Simulation summary

DFT (r2SCAN) run on RbCuCoSe3 (space group P21/m) finished: interband ε2 (3 eV) = 4.2, interband ε2 (5 eV) = 4.8
r2SCAN+rVV10 run on ordered GaTiTa0.75Nb0.25O6(010) surface (space group #6) finished: surface energy = 1.29 J/m²
DFT (r2SCAN) run on YMgAlS4 (space group #74) finished: field gradient Vzz (Y) = 3.45 ×10²¹ V/m², field gradient's asymmetry (Y) = 0.05, field gradient Vzz (Mg) = 0.53 ×10²¹ V/m², field gradient's asymmetry (Mg) = 0.01, quadrupole coupling size (Mg) = 2.55 MHz, highest NQR line (Mg) = 0.765 MHz
r2SCAN+rVV10 with HSE06 band edges run on Sr3ScP3 (space group P21/c), interstitial H finished: transition level above valence band (+1/-1) = 1.32 eV, transition level below conduction band (+1/-1) = 1.02 eV
r2SCAN with HSE06 band edges run on ordered Ga0.25Al1.75O3 (space group #148), Mn substitutional on Ga finished: emission width at 300 K (electron capture at charge +1) = 0.85 eV
r2SCAN+rVV10 with HSE06 band edges run on SrMg2Sb2 (space group #164), Mg-site vacancy, in the growth that favours it most finished: formation energy with Fermi level at valence band top (charge 0) = 2.43 eV, formation energy with Fermi level at valence band top (charge -1) = 2.46 eV, formation energy with Fermi level at valence band top (charge -2) = 2.60 eV
DFT (r2SCAN) run on K2AgMnBr6 (space group P21/c) finished: mean spins with what they induce (Mn) = 3.99 μB
r2SCAN+rVV10 run on melt-quenched amorphous Si0.79Zr0.16Al0.05OxNy (N/(N+O) = 0.46) (remark: a learned potential made the glass) finished: density = 3.220 g/cm³, Young's modulus = 156.142 GPa, mean coordination of the cations = 4.289, mean bond length = 1.793 Å, formation energy = -2.116 eV/atom
HSE06+D3 run on CuC2N3 (copper(I) dicyanamide) (space group #63), -2% biaxial strain in the (001) plane (remark: without LO-TO splitting) finished: highest zone-center phonon frequency = 2498 cm⁻¹ [measured: unstrained CuC2N3 (Cmcm): highest zone-centre phonon = 2294 cm⁻¹ (powder, Raman and infrared spectroscopy)]
HSE12s run on Co9CuPd2 (space group #71) (remark: doubtful: the cell isn't fully relaxed) finished: density of states within about 0.4 eV of the Fermi level = 0.290 states/eV per atom, spin polarisation near the Fermi level = -18.72 %, largest spin moment on one atom = 2.614 μB
Stillinger-Weber (force field) run on ordered Hg0.4Zn0.6S0.4Se0.6 (space group #44) finished: volume = 23.6 Å³ per atom
RPA run on B2 HfCo (space group Pm-3m), on the r2SCAN structure finished: cohesive energy = 5.61 eV per atom
r2SCAN+U run on Sr2UF8 (space group #12) finished: sizes of spin moments (with spin-orbit coupling, U) = 1.59 μB
DFT-PBEsol run on Rh2ZnIn (space group #123) finished: volume = 14.6 Å³ per atom
r2SCAN+rVV10 run on SrZn2Cl6 (space group C2/c) finished: energy above hull = 49 meV/atom, cohesive energy = 3.35 eV/atom, density = 3.10 g/cm³
DFT (r2SCAN) run on CaLaAg (space group #189) finished: states at the Fermi level = 1.02 per eV per atom
DFT (r2SCAN) run on K2TlPaF8 (space group I-4m2) finished: mean Bader charge (K) = 0.91 e, mean Bader charge (Tl) = 0.91 e, mean Bader charge (Pa) = 3.28 e, mean Bader charge (F) = -0.75 e
DFT (r2SCAN) run on FePt2Be (space group P4/mmm) finished: volume = 12.6 Å³ per atom
DFT (r2SCAN) run on V-phase Nb4Ni4Si7 finished: rms displacement along one axis at 298 K (Nb) = 0.056 Å, rms displacement along one axis at 298 K (Ni) = 0.065 Å, rms displacement along one axis at 298 K (Si) = 0.066 Å
r2SCAN+rVV10 run on Ga2AlSb3 (space group #119), at 300 K finished: lattice thermal conductivity = 37 W/(m K), isotopically pure lattice thermal conductivity = 37 W/(m K), lattice thermal conductivity in 100 nm grains = 8.3 W/(m K), lattice thermal diffusivity = 27 mm²/s, isochoric heat capacity = 1.35 MJ/(m³ K), heat capacity weighted anharmonic linewidth percent of frequency = 0.46
DFT (r2SCAN) run on Sc4PdCu2Al (space group #166) finished: permittivity at 633 nm (ε1) = -1.4, permittivity at 633 nm (ε2) = 12
DFT (r2SCAN) run on AgAu6Sn (space group Amm2) finished: formation energy = -0.01 eV per atom
r2SCAN with HSE06 band edges run on LiBa2ReN4 (space group #11), Mo substitutional on Re finished: zero phonon line (electron capture at charge 0) = 1.87 eV, relaxation energy (electron capture at charge 0) = 0.54 eV, mean phonon energy (electron capture at charge 0) = 50 meV, lower bound on the Huang Rhys factor (electron capture at charge 0) = 10.9, emission peak if radiative (electron capture at charge 0) = 1.33 eV
DFT (r2SCAN) run on AgO (silver monoxide) (space group #131), (201) slab finished: surface energy = 0.66 J/m²